Simulation summary

When Gd<sub>2</sub>CrNiSi<sub>4</sub> (Pmmn, no. 59) (double counting: fixed, bands: r2scan, kelvin: 600) is calculated with r²SCAN+DMFT at 600 K with a fixed double counting, paramagnetic, the E<sub>g</sub> (DMFT, paramagnetic) is 0.0 eV, the long-lived local magnetic moment (DMFT) is 1.75 Bohr magnetons and the instantaneous on-site magnetic moment m<sub>inst</sub> (DMFT) is 2.6 Bohr magnetons.
We ran PBEsol+DMFT at 600 K with a fixed double counting, paramagnetic on Ni7Zn (Fm-3m) (double counting: fixed, kelvin: 600) and found that its E<sub>g</sub> (DMFT, paramagnetic) is 0.0 eV, its DFT+DMFT mass enhancement factor is 1.90, its DMFT electronic specific heat coefficient per formula unit is 94.8 mJ/(mol K²), its largest dynamically screened local magnetic moment along a single axis in the paramagnetic phase (DMFT) is 0.20 Bohr magnetons and its largest instantaneous local magnetic moment along one axis from DMFT is 1.02 Bohr magnetons.
When FeCoB<sub>2</sub> (P2<sub>1</sub>/m, no. 11) (double counting: fixed, bands: r2scan, kelvin: 600) is calculated with r²SCAN+DMFT at 600 K with a fixed double counting, paramagnetic, the E<sub>g</sub> (DMFT, paramagnetic) is 0.0 eV, the largest dynamically screened local magnetic moment along a single axis in the paramagnetic phase (DMFT) is 0.63 Bohr magnetons and the largest instantaneous local magnetic moment along one axis from DMFT is 1.80 Bohr magnetons.
When KNiCoSe<sub>2</sub> (C222, no. 21) (double counting: fixed, bands: r2scan, kelvin: 600) is calculated with r²SCAN+DMFT at 600 K with a fixed double counting, paramagnetic, the E<sub>g</sub> (DMFT, paramagnetic) is 0.0 eV and the largest dynamically screened local magnetic moment along a single axis in the paramagnetic phase (DMFT) is 1.50 Bohr magnetons.
When Nb<sub>4</sub>GaC<sub>3</sub> (P6<sub>3</sub>/mmc, no. 194) is calculated with r²SCAN+DMFT at 600 K with a fixed double counting, paramagnetic, the E<sub>g</sub> (DMFT, paramagnetic) is 0.0 eV, the DFT+DMFT mass enhancement factor is 1.06, the DMFT electronic specific heat coefficient per formula unit is 5.6 mJ/(mol K²), the instantaneous on-site magnetic moment m<sub>inst</sub> (DMFT) is 1.677 Bohr magnetons and the long-lived local magnetic moment (DMFT) is 0.05 Bohr magnetons.
When TaV<sub>4</sub>CoGa<sub>4</sub> (P4/m, no. 83) (double counting: fixed, bands: pbesol, kelvin: 600) is calculated with PBEsol+DMFT at 600 K with a fixed double counting, paramagnetic, the E<sub>g</sub> (DMFT, paramagnetic) is 0.0 eV, the DFT+DMFT mass enhancement factor is 1.62, the DMFT electronic specific heat coefficient per formula unit is 31.8 mJ/(mol K²), the largest dynamically screened local magnetic moment along a single axis in the paramagnetic phase (DMFT) is 0.70 Bohr magnetons and the largest instantaneous local magnetic moment along one axis from DMFT is 1.92 Bohr magnetons.
We ran PBEsol+DMFT at 600 K with a fixed double counting, paramagnetic on FeRh<sub>2</sub>Cd (Fm-3m, no. 225) (double counting: fixed, bands: pbesol, kelvin: 600) and found that its E<sub>g</sub> (DMFT, paramagnetic) is 0.0 eV, its largest dynamically screened local magnetic moment along a single axis in the paramagnetic phase (DMFT) is 3.01 Bohr magnetons and its largest instantaneous local magnetic moment along one axis from DMFT is 3.14 Bohr magnetons.
We ran r²SCAN+DMFT at 600 K with a fixed double counting, paramagnetic on Ni<sub>3</sub>Pt<sub>4</sub> (I4/mmm, no. 139) (double counting: fixed, bands: r2scan, kelvin: 600) and found that its E<sub>g</sub> (DMFT, paramagnetic) is 0.0 eV, its largest dynamically screened local magnetic moment along a single axis in the paramagnetic phase (DMFT) is 0.32 Bohr magnetons and its largest instantaneous local magnetic moment along one axis from DMFT is 1.06 Bohr magnetons.
We ran PBEsol+DMFT at 600 K with a fixed double counting, paramagnetic on Nb<sub>2</sub>MnB<sub>2</sub> (P4/mbm, no. 127) (double counting: fixed, kelvin: 600) and found that its E<sub>g</sub> (DMFT, paramagnetic) is 0.0 eV, its DFT+DMFT mass enhancement factor is 1.50, its DMFT electronic specific heat coefficient per formula unit is 14.7 mJ/(mol K²), its largest dynamically screened local magnetic moment along a single axis in the paramagnetic phase (DMFT) is 0.60 Bohr magnetons and its largest instantaneous local magnetic moment along one axis from DMFT is 1.98 Bohr magnetons.
We ran r²SCAN+DMFT at 600 K, paramagnetic on MnTh<sub>2</sub>N<sub>3</sub> (Immm, no. 71) (double counting: following, bands: r2scan, kelvin: 600) and found that its E<sub>g</sub> (DMFT, paramagnetic) is 0.0 eV, its long-lived local magnetic moment (DMFT) is 1.99 Bohr magnetons and its instantaneous on-site magnetic moment m<sub>inst</sub> (DMFT) is 2.56 Bohr magnetons.
When Fe<sub>2</sub>RhPd (I4/mmm, no. 139) (double counting: fixed, bands: r2scan, kelvin: 600) is calculated with r²SCAN+DMFT at 600 K with a fixed double counting, paramagnetic, the E<sub>g</sub> (DMFT, paramagnetic) is 0.0 eV, the largest dynamically screened local magnetic moment along a single axis in the paramagnetic phase (DMFT) is 2.79 Bohr magnetons and the largest instantaneous local magnetic moment along one axis from DMFT is 2.95 Bohr magnetons.
When CaY<sub>4</sub>Co<sub>4</sub>RuC<sub>5</sub> (P4<sub>2</sub>/m, no. 84) (double counting: fixed, bands: r2scan, kelvin: 600) is calculated with r²SCAN+DMFT at 600 K with a fixed double counting, paramagnetic, the E<sub>g</sub> (DMFT, paramagnetic) is 0.0 eV, the largest dynamically screened local magnetic moment along a single axis in the paramagnetic phase (DMFT) is 0.63 Bohr magnetons and the largest instantaneous local magnetic moment along one axis from DMFT is 1.50 Bohr magnetons.
We ran PBEsol+DMFT at 600 K with a fixed double counting, paramagnetic on MnNiAl2 (P4/mmm) and found that its E<sub>g</sub> (DMFT, paramagnetic) is 0.0 eV, its largest instantaneous local magnetic moment along one axis from DMFT is 2.92 Bohr magnetons and its long-lived local magnetic moment (DMFT) is 2.48 Bohr magnetons.
We ran PBEsol+DMFT at 600 K with a fixed double counting, paramagnetic on spinel CuV<sub>2</sub>S<sub>4</sub> (double counting: fixed, bands: pbesol, kelvin: 600) and found that its E<sub>g</sub> (DMFT, paramagnetic) is 0.0 eV, its DFT+DMFT mass enhancement factor is 2.32, its DMFT electronic specific heat coefficient per formula unit is 29.8 mJ/(mol K²), its largest dynamically screened local magnetic moment along a single axis in the paramagnetic phase (DMFT) is 1.31 Bohr magnetons and its largest instantaneous local magnetic moment along one axis from DMFT is 2.13 Bohr magnetons. Experiment gives CuV2S4 (spinel, Fd-3m) a band gap of 0 eV (a metal, no gap).
When MgScTi<sub>3</sub>V<sub>3</sub>N<sub>8</sub> (R-3m, no. 166) (double counting: fixed, bands: r2scan, kelvin: 600) is calculated with r²SCAN+DMFT at 600 K with a fixed double counting, paramagnetic, the E<sub>g</sub> (DMFT, paramagnetic) is 0.0 eV.
When TiNbMn<sub>4</sub> (P6<sub>3</sub>mc, no. 186) (double counting: fixed, bands: r2scan, kelvin: 600) is calculated with r²SCAN+DMFT at 600 K with a fixed double counting, paramagnetic, the E<sub>g</sub> (DMFT, paramagnetic) is 0.0 eV, the DFT+DMFT mass enhancement factor is 1.37, the DMFT electronic specific heat coefficient per formula unit is 28.7 mJ/(mol K²), the largest dynamically screened local magnetic moment along a single axis in the paramagnetic phase (DMFT) is 0.41 Bohr magnetons and the largest instantaneous local magnetic moment along one axis from DMFT is 1.99 Bohr magnetons.
When Co<sub>3</sub>Ge (Immm, no. 71) (double counting: fixed, bands: r2scan, kelvin: 600) is calculated with r²SCAN+DMFT at 600 K with a fixed double counting, paramagnetic, the E<sub>g</sub> (DMFT, paramagnetic) is 0.0 eV, the largest dynamically screened local magnetic moment along a single axis in the paramagnetic phase (DMFT) is 0.77 Bohr magnetons and the largest instantaneous local magnetic moment along one axis from DMFT is 1.54 Bohr magnetons.
When FeCo<sub>4</sub>Al<sub>3</sub> (P4/mmm, no. 123) is calculated with r²SCAN+DMFT at 600 K with a fixed double counting, paramagnetic, the E<sub>g</sub> (DMFT, paramagnetic) is 0.0 eV, the largest instantaneous local magnetic moment along one axis from DMFT is 2.74 Bohr magnetons and the largest dynamically screened local magnetic moment along a single axis in the paramagnetic phase (DMFT) is 2.50 Bohr magnetons.
We ran r²SCAN+DMFT at 600 K with a fixed double counting, paramagnetic on trinickel tetraselenide (Fd-3m, no. 227) (double counting: fixed, bands: r2scan, kelvin: 600) and found that its E<sub>g</sub> (DMFT, paramagnetic) is 0.0 eV, its DFT+DMFT mass enhancement factor is 1.31, its DMFT electronic specific heat coefficient per formula unit is 14.3 mJ/(mol K²), its largest dynamically screened local magnetic moment along a single axis in the paramagnetic phase (DMFT) is 0.14 Bohr magnetons and its largest instantaneous local magnetic moment along one axis from DMFT is 1.11 Bohr magnetons. In experiments on Ni3Se4 (C2/m), the band gap is 0 eV (metallic, no gap).